crystal	space group	case	measured	method	remark	result
gadolinium cuprate	I4/mmm, No. 139	-	a = 3.89, c = 11.85 Å (tetragonal)	DFT-LDA	-	unit-cell parameter a 3.811 Å; unit cell dimension c 11.655 Å
Mg₂Al₂Te₄Se	P-3m1, No. 164	ε_[1-100] = -1%, uniaxial	-	HSE06+D3	-	unit-cell parameter a 4.102 Å; unit cell dimension c 17.31 Å; ρ_calc 4.524 g/cc; average nearest-neighbor distance ⟨d_NN⟩ 2.641 Å; smallest first-neighbour distance of selenium 2.810 Å; longest Se bond length in the first coordination shell 2.834 Å
YTiSi	P4/nmm, No. 129	-	a = 4.029 Å (powder X-ray diffraction)	r2SCAN meta-GGA	-	unit-cell parameter a 4.042 Å; unit cell dimension c 7.564 Å; ρ_calc 4.431 g/cc; average nearest-neighbor distance ⟨d_NN⟩ 2.789 Å; mean bond length at the Si site for 9-fold coordination 2.873 Å
alpha-phosphorus sesquisulfide	-	-	a = 10.456, b = 9.548, c = 13.625 Å (diffraction, on the paper's own axes)	r2SCANh	-	unit-cell parameter a 10.718 Å; b lattice parameter 9.837 Å; unit cell dimension c 14.390 Å
zirconium silicon sulfide	P4/nmm, No. 129	-	a = 3.544, c = 8.055 Å (diffraction)	rev-vdW-DF2	-	unit-cell parameter a 3.550 Å; unit cell dimension c 8.073 Å
Pt₃S₂Se₂Te₂	P3m1, No. 156	As_S (site 2 of 2), 1-in-8 replacement	-	r2SCAN+D3(BJ)	-	unit-cell parameter a 3.801 Å; unit cell dimension c 15.14 Å; mean dopant–neighbour distance over the 3 closest atoms 2.538 Å; relative change in volume per atom -0.728 %
Pb₃Sn₃S₄Se₂	P-1, No. 2	Al_Sn (next to 3 S and 3 Se), 1-in-9 replacement	-	r2SCAN meta-GGA	doubtful: the cells may differ in a second way, such as a distortion that only some of them made, so their differences needn't come from the stated change	unit-cell parameter a 4.290 Å; b lattice parameter 8.410 Å; unit cell dimension c 9.473 Å; mean dopant–neighbour distance over the 6 closest atoms 2.669 Å; relative change in volume per atom 1.583 %
CuAl₂PSe₂	I-4m2, No. 119	-	-	r2SCAN meta-GGA	-	unit-cell parameter a 3.894 Å; unit cell dimension c 16.78 Å; ρ_calc 4.000 g/cc; average nearest-neighbor distance ⟨d_NN⟩ 2.388 Å
AlNi2Cu5	C2/m	at 10 GPa	-	r2SCAN meta-GGA	-	unit-cell parameter a 7.971 Å; b lattice parameter 3.481 Å; unit cell dimension c 6.951 Å; ρ_calc 8.846 g/cc; average nearest-neighbor distance ⟨d_NN⟩ 2.447 Å; smallest first-neighbour distance of aluminum 2.442 Å
V₂GeO₆	C2/m, No. 12	NSP calculation	-	r2SCAN meta-GGA	-	unit-cell parameter a 13.85 Å; b lattice parameter 2.831 Å; unit cell dimension c 4.598 Å; ρ_calc 4.984 g/cc; average nearest-neighbor distance ⟨d_NN⟩ 1.851 Å
RhPdIn2	Fm-3m	-	-	r2SCAN meta-GGA	-	unit-cell parameter a 6.473 Å; ρ_calc 10.75 g/cc; average nearest-neighbor distance ⟨d_NN⟩ 2.803 Å
chalcopyrite magnesium germanium phosphide	-	W_Mg, W doping level: 25%	-	r2SCAN meta-GGA	-	unit-cell parameter a 5.643 Å; unit cell dimension c 10.96 Å; mean dopant–neighbour distance over the 4 closest atoms 2.330 Å; relative change in volume per atom -0.757 %
TiCr₂S₆	C2/m, No. 12	ε_[010] = -1.5%, uniaxial	-	rVV10	-	unit-cell parameter a 12.54 Å; b lattice parameter 3.346 Å; unit cell dimension c 8.080 Å; ρ_calc 3.503 g/cc; average nearest-neighbor distance ⟨d_NN⟩ 2.368 Å; smallest first-neighbour distance of sulfur 2.353 Å
Pb2SnS3	Imm2	-	-	DFT (PBEsol)	-	unit-cell parameter a 4.134 Å; b lattice parameter 17.55 Å; unit cell dimension c 4.149 Å; ρ_calc 6.945 g/cc; average nearest-neighbor distance ⟨d_NN⟩ 2.859 Å
rock-salt ScP	Fm-3m	-	a = 5.312 Å (NaCl type), density = 3.364 g/cm³ (X-ray)	r2SCAN meta-GGA	-	unit-cell parameter a 5.324 Å; ρ_calc 3.341 g/cc; average nearest-neighbor distance ⟨d_NN⟩ 2.662 Å; mean bond length at the Sc site for 6-fold coordination 2.662 Å
Ni₂CuAl	I4/mmm, No. 139	+1% biaxial strain parallel to (001)	-	r2SCAN meta-GGA	-	unit-cell parameter a 3.771 Å; unit cell dimension c 6.355 Å; ρ_calc 7.641 g/cc; average nearest-neighbor distance ⟨d_NN⟩ 2.466 Å; smallest first-neighbour distance of aluminum 2.466 Å; longest Al bond length in the first coordination shell 2.666 Å
Sr₂RuZnO₆	C2/m, No. 12	Al_Zn, 1-in-4 replacement	-	r2SCAN meta-GGA	-	unit-cell parameter a 9.584 Å; b lattice parameter 5.525 Å; unit cell dimension c 5.571 Å; mean dopant–neighbour distance over the 6 closest atoms 1.934 Å; relative change in volume per atom -1.679 %
NiRuF₆	P312, No. 149	-	-	r2SCAN meta-GGA	-	unit-cell parameter a 4.816 Å; unit cell dimension c 4.606 Å; ρ_calc 4.914 g/cc; average nearest-neighbor distance ⟨d_NN⟩ 1.942 Å; smallest first-neighbour distance of ruthenium 1.935 Å; longest Ru bond length in the first coordination shell 1.935 Å
GdAg₂	I4/mmm, No. 139	-	a = 3.726 Å (C11 type)	r2SCAN0	-	unit-cell parameter a 3.763 Å; unit cell dimension c 9.283 Å
Ni₂SnSb	P-6m2, No. 187	+2.25% biaxial strain parallel to (11-20)	-	r2SCAN meta-GGA	-	unit-cell parameter a 3.981 Å; unit cell dimension c 5.180 Å; ρ_calc 8.558 g/cc; average nearest-neighbor distance ⟨d_NN⟩ 2.583 Å; smallest first-neighbour distance of antimony 2.601 Å; longest Sb bond length in the first coordination shell 2.620 Å
WSTe	R3m, No. 160	-	-	r2SCAN+D3(BJ)	-	unit-cell parameter a 3.347 Å; unit cell dimension c 19.83 Å; ρ_calc 8.895 g/cc; average nearest-neighbor distance ⟨d_NN⟩ 2.522 Å; smallest first-neighbour distance of tellurium 2.709 Å; longest Te bond length in the first coordination shell 2.709 Å
CoNi2In3	P-3m1	-	-	DFT (PBEsol)	-	unit-cell parameter a 4.373 Å; unit cell dimension c 5.370 Å; ρ_calc 9.723 g/cc; average nearest-neighbor distance ⟨d_NN⟩ 2.663 Å
Ni₃Sb₂As₂	P2₁/c, No. 14	Co_Ni (8-fold site), 1-in-12 replacement	-	r2SCAN meta-GGA	-	unit-cell parameter a 6.137 Å; b lattice parameter 6.405 Å; unit cell dimension c 6.329 Å; mean dopant–neighbour distance over the 8 closest atoms 2.512 Å; relative change in volume per atom -0.172 %
HfSi₂GeO₈	Cmm2, No. 35	-	-	r2SCAN meta-GGA	-	unit-cell parameter a 6.114 Å; b lattice parameter 6.326 Å; unit cell dimension c 5.783 Å; ρ_calc 6.463 g/cc; average nearest-neighbor distance ⟨d_NN⟩ 1.816 Å
Ir₂Ga₉	Pc, No. 7	Zn_Ga (site 4 of 9), 1-in-36 replacement	-	r2SCAN meta-GGA	-	unit-cell parameter a 6.438 Å; b lattice parameter 6.397 Å; unit cell dimension c 8.777 Å; mean dopant–neighbour distance over the 12 closest atoms 2.837 Å; relative change in volume per atom 0.091 %
La2Rh4AgSb3	P-4m2	Y substituting for La, 1 in 8	-	r2SCAN meta-GGA	-	unit-cell parameter a 4.377 Å; unit cell dimension c 11.03 Å; mean dopant–neighbour distance over the 16 closest atoms 3.411 Å; relative change in volume per atom -0.641 %
Ru₃GeSi₂	P4/mmm, No. 123	-	-	r2SCAN meta-GGA	-	unit-cell parameter a 2.942 Å; unit cell dimension c 8.863 Å; ρ_calc 9.351 g/cc; average nearest-neighbor distance ⟨d_NN⟩ 2.538 Å
Ca₂Co₂BSi	Immm, No. 71	-3% biaxial strain parallel to (100)	-	r2SCAN meta-GGA	-	unit-cell parameter a 4.003 Å; b lattice parameter 5.836 Å; unit cell dimension c 8.782 Å; ρ_calc 3.836 g/cc; average nearest-neighbor distance ⟨d_NN⟩ 2.150 Å; smallest first-neighbour distance of boron 1.777 Å
ScPtGa	P-6m2, No. 187	-	-	r2SCAN meta-GGA	-	unit-cell parameter a 4.343 Å; unit cell dimension c 3.186 Å; ρ_calc 9.883 g/cc; average nearest-neighbor distance ⟨d_NN⟩ 2.662 Å
Hg₂Zn₂Se₃Te	Cm, No. 8	+2.4% biaxial strain parallel to (001)	-	r2SCAN meta-GGA	-	unit-cell parameter a 14.51 Å; b lattice parameter 4.367 Å; unit cell dimension c 7.209 Å; ρ_calc 6.664 g/cc; average nearest-neighbor distance ⟨d_NN⟩ 2.545 Å; smallest first-neighbour distance of selenium 2.451 Å
BaCuSb	Cmcm, No. 63	-	-	r2SCAN meta-GGA	-	unit-cell parameter a 4.596 Å; b lattice parameter 7.958 Å; unit cell dimension c 9.590 Å; ρ_calc 6.110 g/cc; average nearest-neighbor distance ⟨d_NN⟩ 2.960 Å; mean bond length at the Ba site for 12-fold coordination 3.576 Å
LuAu₂	I4/mmm, No. 139	-	a = 3.623, c = 8.875 Å (MoSi2 type)	AM05	-	unit-cell parameter a 3.614 Å; unit cell dimension c 8.858 Å